C<sub>5</sub>H<sub>5</sub>N<sub>3</sub>O (P-1, No. 2) (under 4 GPa pressure) was studied in vdW-DF3-opt1, where its atomic volume equals 7.8 Å³ per atom. In the lab, C5H5N3O (P-1) at ambient pressure shows a volume of 9.55 Å³/atom (10 K, diffraction). Within LDA, In4AlP2As3 (R3m) is found to have an atomic volume of 25.5 Å³ per atom. Ga8 Ni3 Y3 (C2/m, No. 12) was studied in r2SCAN, where its atomic volume equals 16.9 Å³ per atom. Cd1 Hg1 Se4 Ti1 (I-4, No. 82) was studied in PBEsol, where its atomic volume equals 26.6 Å³ per atom. Within r2SCAN, Ba1 Cu1 Sc1 Se3 (Cmcm, No. 63) is found to have an atomic volume of 24.1 Å³ per atom. Ga1 N3 Y2 (Pnma, No. 62) was studied in r2SCAN, where its atomic volume equals 13.0 Å³ per atom. Within r2SCAN, Cl1 K3 O4 (Immm, No. 71) is found to have an atomic volume of 21.1 Å³ per atom. Within r2SCAN, Ag1 B1 Zr1 (Cmcm, No. 63) is found to have an atomic volume of 14.4 Å³ per atom. Within MS2, calcite-type CoCO<sub>3</sub> is found to have an atomic volume of 9.3 Å³ per atom. Experimentally, it has a volume of 9.39 Å³/atom (diffraction). Cs1 S8 Y5 (C2/m, No. 12) ((001) in-plane biaxial strain of -3.6%) was studied in PET-OMat-S (machine-learned potential), where its atomic volume equals 26.5 Å³ per atom. Within optB88-vdW, Ba1 Hg1 Sb2 (P4/nmm, No. 129) is found to have an atomic volume of 33.5 Å³ per atom. Br1 F3 H1 Si1 Y1 (Cmcm, No. 63) was studied in r2SCAN, where its atomic volume equals 20.7 Å³ per atom. Within r2SCAN, Mg4AuCu2Ga (R-3m) is found to have an atomic volume of 16.5 Å³ per atom. Within r2SCAN, Cd2 P3 Sb1 Sn2 (C2, No. 5) is found to have an atomic volume of 27.6 Å³ per atom. Within r2SCAN, YCoAl2 (Cmcm) (+0.5% uniaxial strain along [100]) is found to have an atomic volume of 17.7 Å³ per atom. Within SCAN+rVV10, Ti2VSi2 (P4/mbm) is found to have an atomic volume of 14.4 Å³ per atom.